compound & space group & system & theory & remark & result & observed \\
\hline
Zn₃BeS₄ & P4̄3m & (110) surface, terminated by S over 2 Zn, from the bulk band edges & DFT (r2SCAN) & - & surface ionization energy 6.36 eV & - \\
YNi4Rh & Cmmm & - & DFT (r2SCAN) & - & yttrium 4d occupation number per atom 2.2; occupied Y 4d band center relative to the Fermi level -2.72 eV; nickel 3d occupation number per atom 8.8; occupied Ni 3d band center relative to the Fermi level -1.96 eV; rhodium 4d occupation number per atom 8.4; occupied Rh 4d band center relative to the Fermi level -2.63 eV & - \\
LaIr₄In & F4̄3m & - & DFT (r2SCAN) & - & C_abs/V of a small sphere in water (400–700 nm) 13 μm²/μm³; C_abs/V of a small sphere in water (700–1350 nm) 3.6 μm²/μm³ & - \\
TlMgMnTe₃ & P2₁/m & - & r2SCAN+rVV10 & - & principal EFG component V_zz at the Mn site 2.00 ×10²¹ V/m²; η_Q(Mn) 0.58; Mn quadrupolar coupling constant C_Q (absolute value) 16.0 MHz; highest zero-field quadrupole resonance frequency of the Mn nuclei 4.53 MHz & - \\
Sr₂CaMoO₆ & Pmmn & - & hybrid DFT (HSE06) & - & theoretical direct band gap 3.51 eV; theoretical band gap with SOC 3.40 eV & Sr2CaMoO6 (P21/c): optical gap = 2.7 eV (at room temperature, from the onset of optical absorption), band gap = 2.7 eV (powder, diffuse reflectance) \\
Rb₃MnO₄ & C2 & - & r2SCAN+U shifted to the HSE06 gap & - & refractive index at 589 nm for light polarized nearly perpendicular to the ab plane 1.76; refractive index for 589 nm light polarised at an angle of 5° to the a-axis 1.77; refractive index along the b axis at 589 nm 1.77 & - \\
perovskite LiNiH₃ & - & electron transport & r2SCAN + SOC & The undoped crystal's own electrons and holes change the coefficient by 10 μV/K or more up to 10²¹ per cm³ at 300 K, up to 10²¹ at 600 K and up to 10²¹ at 900 K, and the second set's often at heavier doping and lower temperature too. Those values hang on the overlap, and on giving electrons and holes the same relaxation time. r2SCAN can close a real gap. HSE06 gives these bands no gap & Seebeck coefficient at 300 K and a carrier concentration of 1e+18 cm⁻³ -1 μV/K; Seebeck coefficient at 300 K and a carrier concentration of 1e+19 cm⁻³ -1 μV/K; Seebeck coefficient at 300 K and a carrier concentration of 1e+20 cm⁻³ -2 μV/K; Seebeck coefficient at 300 K and a carrier concentration of 1e+21 cm⁻³ -2 μV/K & - \\
α-Ti₃AlC₂(0001) on top of tetragonal Pt₃Ge(211) & - & - & r2SCAN+rVV10 & - & work of separation 4.98 J m⁻²; shortest interatomic distance across the interface 2.44 angstrom; junction contact potential -0.599 eV & - \\
V2Rh9Ir & P4/mmm & - & DFT (r2SCAN) & - & vanadium 3d occupation number per atom 3.7; occupied V 3d band center relative to the Fermi level -2.42 eV; rhodium 4d occupation number per atom 8.2; occupied Rh 4d band center relative to the Fermi level -3.25 eV; iridium 5d occupation number per atom 7.8; occupied Ir 5d band center relative to the Fermi level -3.43 eV & - \\
Y₆Al₂CO & Fm3̄m & - & DFT (r2SCAN) & metallic, and in good metals electrons carry most of the heat & bulk/shear modulus ratio 1.31; longitudinal acoustic velocity 6.13 km s⁻¹; transverse elastic wave velocity v_t 3.77 km s⁻¹; Debye sound velocity v_D 4.16 km s⁻¹; Debye characteristic temperature 441 K; minimum phonon thermal conductivity 0.97 W/(m·K) & - \\
ordered ZnSe₀.₂S₀.₈ & I4̄m2 & - & r2SCAN shifted to the HSE06 gap & - & E_onset (direct absorption, α = 1/μm) 3.10 eV; theoretical absorption onset relative to the band gap 0.05 eV; E_onset (direct absorption, α = 10/μm) 4.36 eV; direct contribution to the absorption coefficient at 589 nm 0.00 per μm; ideal solar cell efficiency for a 0.5 μm thick absorber with direct absorption only 3.5 % & - \\
InGaBAs3 & Imm2 & - & optB88-vdW & doubtful: it includes the strain energy of another functional's geometry & heat of formation 0.06 eV per atom & - \\